Calculated properties

crystal; symmetry; case; theory; remark; result; observed
La6NiGe2S14; No. 143; -; DFT (r2SCAN); -; atomic volume 23.5 A^3/atom; -
Th3N4 (trithorium tetranitride); No. 166; -; hybrid DFT (HSE06); -; "calculated largest E_g near the Fermi energy 2.394 eV; calculated energy gap between occupied and unoccupied states 2.394 eV"; band gap = 1.7 eV
SnS/BiOBr van der Waals heterostructure; -; -; r2SCAN+rVV10 with HSE06 band edges; this method failed a lab check: barrier for holes; barrier height for holes going from BiOBr to SnS -2.822 eV; -
GeSiO4; No. 65; at 3 GPa; DFT-PBEsol; -; "softest optical mode frequency at q = 0 (negative if unstable) 169.4 cm⁻¹; average κ_L at room temperature 54.97 W/m·K; direction-averaged lattice contribution to the thermal conductivity at room temperature with every element isotopically pure 57.86 W/m·K"; -
CoTeCl; No. 12; -; hybrid DFT (HSE06); -; calculated energy gap 1.60 eV; -
Ni2ZnGe2; No. 164; -; DFT (r2SCAN); -; "ε_2^inter(3 eV) 11; ε_2^inter(5 eV) 15"; -
WMo2Te4Se2; No. 156; -; r2SCAN+rVV10; -; "d_NN(W–Se) 2.56 Å; d_NN(Mo–Te) 2.70 Å"; -
Ta3Nb13; No. 38; -; DFT (r2SCAN); -; "⟨V_Bader⟩(Ta) 19.1 Å3; ⟨V_Bader⟩(Nb) 17.8 Å3"; -
gamma0-lithium magnesium orthosilicate; -; at 300 K; DFT (r2SCAN); -; "lattice thermal conductivity (k_L) 11 W/m·K; κ_L (isotopically pure) 11 W/m·K; κ_lat (grain size 100 nm) 6.7 W/m·K; thermal diffusivity α (lattice only) 4.1 mm²/s; constant-volume volumetric heat capacity ρc_v 2.64 MJ/(m³ K); specific-heat-weighted anharmonic phonon linewidth in percent of frequency 1.6"; -
LiNiMnO4; No. 74; double counting: following, bands: pbesol, kelvin: 600; PBEsol+DMFT at 600 K; -; smaller of the magnetic-ion shares of the valence and conduction band edge states in DMFT, taken as 0 when no gap exists or a wide band sets it 0.00 %; -
AgAu; No. 51; on the lattice of PdAu; N12; without LO-TO splitting; highest Γ-point phonon frequency 190 cm⁻¹; -
BaYCuTe2Se; No. 63; -; r2SCAN+rVV10; -; CBM effective mass 0.47 m_0; -
weberite-type Dy3TaO7; No. 20; at 300 K; DFT (r2SCAN); -; "κ_L along a 2.0 W/m·K; κ_L along b 2.4 W/m·K; c-axis lattice thermal conductivity 3.2 W/m·K"; -
Ca0.75Y0.25VO3; Pnma; random alloy; hybrid DFT (HSE06); -; calculated energy gap 1.32 eV; -
cinnabar mercury(II) telluride; -; +2% biaxial strain in the (11-20) plane, other dimensions held; DFT-PBEsol; -; softest optical mode frequency at q = 0 (negative if unstable) 17.36 cm⁻¹; -
VNO2F6; No. 65; at 1 GPa; optPBE-vdW; -; softest optical mode frequency at q = 0 (negative if unstable) 30.23 cm⁻¹; -